DFT results

When C2H9N5O7 (P-1) is calculated with r2SCAN+rVV10, the energy above the ground-state hull is 591 meV atom⁻¹, the cohesive energy per atom is 3.79 eV/atom and the mass density is 1.91 g/cm^3. When Sc2Si2O7 (Fd-3m) is measured, the density is 4.28 g/cm³ (pyrochlore). When pyrochlore-type Sc₂Si₂O₇ is calculated with DFT-r2SCAN, the energy above the ground-state hull is 68 meV atom⁻¹, the cohesive energy per atom is 6.76 eV/atom and the mass density is 4.28 g/cm^3. We ran r2SCAN+U on trigonal LaNiPuO₆ (P3̄1c) and found that its energy above the ground-state hull is 99 meV atom⁻¹ and its mass density is 6.98 g/cm^3. When C12H12CrO6 (R3c) is calculated with r2SCAN+rVV10, the energy above the ground-state hull is 336 meV atom⁻¹, the cohesive energy per atom is 4.93 eV/atom and the mass density is 1.71 g/cm^3. We ran r2SCAN+rVV10 on rhombohedral Na₃AmCl₆ (R3) and found that its energy above the ground-state hull is 31 meV atom⁻¹, its cohesive energy per atom is 3.61 eV/atom, its mass density is 3.34 g/cm^3 and its formation energy with SOC is -2.228 eV/atom. When monoclinic CuTa₂O₆ (C2/m) is calculated with r2SCAN+U, the energy above the ground-state hull is 79 meV atom⁻¹, the mass density is 7.98 g/cm^3 and the formation energy with SOC is -2.591 eV/atom. When KCa(NH2)3 (P21/c) is measured, the density is 1.7 g/cm³ (single crystal, measured density). When KCa(NH2)3 (P21/c) is calculated with DFT-r2SCAN, the energy above the ground-state hull is 0.0 meV atom⁻¹, the cohesive energy per atom is 3.44 eV/atom and the mass density is 1.75 g/cm^3. In experiments on LiTaO3 (R3c), the density is 7.3 g/cm³. In experiments on LiTaO3 (rhombohedral, R3c), the formation enthalpy is -1416 kJ/mol (powder, 298 K, oxide melt solution calorimetry with thermochemical cycle). When monoclinic LiTaO₃ (C2/m) is calculated with DFT-r2SCAN, the energy above the ground-state hull is 62 meV atom⁻¹, the cohesive energy per atom is 6.50 eV/atom, the mass density is 6.54 g/cm^3 and the formation energy with SOC is -2.881 eV/atom. We ran DFT-r2SCAN on tetragonal ScGe₂TaO₈ (I4̄m2) and found that its energy above the ground-state hull is 76 meV atom⁻¹, its cohesive energy per atom is 6.11 eV/atom, its mass density is 6.18 g/cm^3 and its formation energy with SOC is -2.571 eV/atom. We ran DFT-r2SCAN on orthorhombic NaCuSc₂Se₄ (Cmcm) and found that its energy above the ground-state hull is 23 meV atom⁻¹, its cohesive energy per atom is 4.44 eV/atom and its mass density is 4.72 g/cm^3. We ran DFT-r2SCAN on tetragonal Sr₂FeCrAsO₃ (P4/nmm) and found that its energy above the ground-state hull is 0.0 meV atom⁻¹, its cohesive energy per atom is 5.04 eV/atom and its mass density is 5.52 g/cm^3. When monoclinic CrV₂(PO₄)₃ (C2/c) is calculated with r2SCAN+U, the energy above the ground-state hull is 60 meV atom⁻¹ and the mass density is 3.44 g/cm^3. When monoclinic CaPuGe₂O₇ (C2) is calculated with r2SCAN+U, the energy above the ground-state hull is 60 meV atom⁻¹ and the mass density is 5.64 g/cm^3. Experimentally, NaBiSe2 (NaCl type, disordered cations, Fm-3m) has a density of 6.4 g/cm³ (powder, pycnometer). We ran r2SCAN+rVV10 on rhombohedral NaBiSe₂ (R3̄m) and found that its energy above the ground-state hull is 0.0 meV atom⁻¹, its cohesive energy per atom is 3.13 eV/atom, its mass density is 6.13 g/cm^3 and its formation energy with SOC is -0.782 eV/atom. As measured, Ca2FeAlO5 (Ima2) has a density of 3732 kg/m³ (orthorhombic, X-ray density). When brownmillerite Ca₂FeAlO₅ is calculated with r2SCAN+U, the energy above the ground-state hull is 0.0 meV atom⁻¹ and the mass density is 3.73 g/cm^3. We ran r2SCAN+rVV10 on orthorhombic Rb₂PdCrS₄ (Fddd) and found that its energy above the ground-state hull is 115 meV atom⁻¹, its cohesive energy per atom is 3.71 eV/atom and its mass density is 3.70 g/cm^3. We ran r2SCAN+U on monoclinic MnCl₂F (C2/m) and found that its energy above the ground-state hull is 18 meV atom⁻¹ and its mass density is 2.93 g/cm^3. We ran DFT-r2SCAN on K2MgZnP2 (Ibam) and found that its energy above the ground-state hull is 29 meV atom⁻¹, its cohesive energy per atom is 2.62 eV/atom and its mass density is 2.70 g/cm^3. When trigonal Fr₃HI₂ (P3̄m1) is calculated with r2SCAN+rVV10, the energy above the ground-state hull is 64 meV atom⁻¹, the mass density is 5.12 g/cm^3 and the formation energy with SOC is -1.168 eV/atom. We ran r2SCAN+rVV10 on C12H14N2O4S (Pc) and found that its energy above the ground-state hull is 179 meV atom⁻¹, its cohesive energy per atom is 4.83 eV/atom and its mass density is 1.51 g/cm^3. We ran r2SCAN+rVV10 on monoclinic Cs₂Tl₂SnBr₆ (C2/m) and found that its energy above the ground-state hull is 65 meV atom⁻¹, its cohesive energy per atom is 2.97 eV/atom, its mass density is 4.83 g/cm^3 and its formation energy with SOC is -1.239 eV/atom. When monoclinic Ca₂MoF₈ (C2/m) is calculated with r2SCAN+U, the energy above the ground-state hull is 71 meV atom⁻¹ and the mass density is 3.39 g/cm^3. When GdGaGe2O7 (P21/c) is calculated with DFT-r2SCAN, the energy above the ground-state hull is 2 meV atom⁻¹, the cohesive energy per atom is 5.50 eV/atom and the mass density is 6.02 g/cm^3. When Cs2BaTa2O7 (I4/mmm) is calculated with DFT-r2SCAN, the energy above the ground-state hull is 0.0 meV atom⁻¹, the cohesive energy per atom is 6.21 eV/atom, the mass density is 7.34 g/cm^3 and the formation energy with SOC is -2.945 eV/atom.